Compound; Symmetry; Case; Functional; Theoretical smallest direct gap [eV]; lab value
ordered Mg0.5Cd0.5Al0.5Ga1.5O4; #160; -; HSE06@PBE; 4.154; -
rhombohedral copper scandium oxide; -; -; PBE; 2.123; optical gap 3.88 eV (3-layer polytype, powder, UV-vis absorption spectra)
AlBAs2; #115; -; WC; 0.585; -
magnesium indium hafnium oxide (MgIn2HfO6); #164; +2.25% uniaxial strain parallel to [11-20]; GW (G0W0 from PBEsol); 2.807; -
cubic cadmium(II) telluride; -; under biaxial strain of +2% in the (001) plane; HSE06@PBE; 1.313; unstrained CdTe (zincblende, F-43m): band gap 1.56 eV (300 K)
rock-salt NaCl; Fm-3m; on the lattice of AgCl; HSE06@PBE; 6.850; unstrained NaCl (Fm-3m): band gap 8.97 eV
ordered Hf0.25Zr0.5Ti0.25O2; #8; +1.5% (010) biaxial strain, out-of-plane dimension fixed; r2SCAN; 3.402; -
half-Heusler lithium zinc nitride; -; -; PBE0@PBE; 2.541; band gap 1.91 eV (at an unstated temperature)
ZnO; F-43m; +2% uniaxial strain along [001]; LDA; 0.665; unstrained ZnO (zinc blende, F-43m): band gap 3.27 eV
antifluorite disodium telluride; -; -; PBE+D3(BJ); 2.156; -
cadmium zinc selenide (Cd2ZnSe3); #119; -; PBE; 0.597; Cd2ZnSe3 (alloy, P63mc): band gap 1.99 eV (295 K, photoluminescence)
ordered W0.5Mo0.5S1.75Se0.25; -; 2D form, under an in-plane biaxial strain of +2%; HSE06; 1.970; -